Computed values

Rb2U3IrO12 (R-3m) was studied in DFT-r2SCAN, where its energy above hull equals 69 meV/atom, its cohesive energy equals 5.96 eV/atom, its density equals 6.56 g/cm³ and its formation energy with spin-orbit coupling equals -2.736 eV/atom.
Within DFT-r2SCAN, BeSnN2 (I-42d) is found to have an energy above hull of 85 meV/atom, a cohesive energy of 4.59 eV/atom, a density of 5.87 g/cm³ and a formation energy with spin-orbit coupling of -0.426 eV/atom.
Within r²SCAN+rVV10, monoclinic C10H10Cl4N4Zn (C2/c) is found to have an energy above hull of 226 meV/atom, a cohesive energy of 4.63 eV/atom and a density of 1.89 g/cm³.
Within r²SCAN+rVV10, trigonal RbInSnBr6 (P312) is found to have an energy above hull of 53 meV/atom, a cohesive energy of 2.90 eV/atom, a density of 3.95 g/cm³ and a formation energy with spin-orbit coupling of -1.137 eV/atom.
monoclinic Tl3Sr2PaO6 (C2/m) was studied in DFT-r2SCAN, where its energy above hull equals 58 meV/atom, its cohesive energy equals 5.18 eV/atom, its density equals 8.27 g/cm³ and its formation energy with spin-orbit coupling equals -2.377 eV/atom.
Within DFT-r2SCAN, cubic Zr3Ni3Bi4 (I-43d) is found to have an energy above hull of 65 meV/atom, a cohesive energy of 4.39 eV/atom, a density of 10.58 g/cm³ and a formation energy with spin-orbit coupling of -0.328 eV/atom.
CuPdCl6 (C2/m) was studied in r²SCAN+rVV10, where its energy above hull equals 17 meV/atom, its cohesive energy equals 2.70 eV/atom and its density equals 3.70 g/cm³.
tetragonal LiTaO3 (P4/mbm) was studied in DFT-r2SCAN, where its energy above hull equals 104 meV/atom, its cohesive energy equals 6.45 eV/atom, its density equals 6.91 g/cm³ and its formation energy with spin-orbit coupling equals -2.839 eV/atom. In the lab, LiTaO3 (R3c) shows a density of 7.454 g/cm³. In the lab, LiTaO3 (rhombohedral, R3c) shows a formation enthalpy of -1416 kJ/mol, or -2.935 eV/atom (powder, 298 K, oxide melt solution calorimetry with thermochemical cycle).
BiGa3(BO3)4 (R32) was studied in DFT-r2SCAN, where its energy above hull equals 8 meV/atom, its cohesive energy equals 5.74 eV/atom, its density equals 5.55 g/cm³ and its formation energy with spin-orbit coupling equals -2.226 eV/atom.
triclinic VO(S2O7)(SO4) (P-1) was studied in r²SCAN+rVV10, where its energy above hull equals 50 meV/atom, its cohesive energy equals 4.44 eV/atom and its density equals 2.80 g/cm³.
SeOF (P1) was studied in r²SCAN+rVV10, where its energy above hull equals 144 meV/atom, its cohesive energy equals 3.17 eV/atom and its density equals 3.99 g/cm³.
orthorhombic KNa2Pu2O7 (Cmcm) was studied in DFT-r2SCAN, where its energy above hull equals 81 meV/atom, its cohesive energy equals 4.98 eV/atom, its density equals 6.31 g/cm³ and its formation energy with spin-orbit coupling equals -2.599 eV/atom.
Within r²SCAN+rVV10, rhombohedral KNa2ScBr6 (R3) is found to have an energy above hull of 35 meV/atom, a cohesive energy of 3.51 eV/atom and a density of 3.29 g/cm³.
Within DFT-r2SCAN, SrLa2ThN4 (Fmm2) is found to have an energy above hull of 22 meV/atom, a cohesive energy of 5.85 eV/atom, a density of 7.33 g/cm³ and a formation energy with spin-orbit coupling of -1.512 eV/atom.
Within r²SCAN+rVV10, tetragonal CsMg4Sb3 (P4/mmm) is found to have an energy above hull of 0.0 meV/atom, a cohesive energy of 2.69 eV/atom, a density of 3.90 g/cm³ and a formation energy with spin-orbit coupling of -0.633 eV/atom.
tetragonal In2ZrCl5F (I4mm) was studied in r²SCAN+rVV10, where its energy above hull equals 52 meV/atom, its cohesive energy equals 3.98 eV/atom and its density equals 3.65 g/cm³.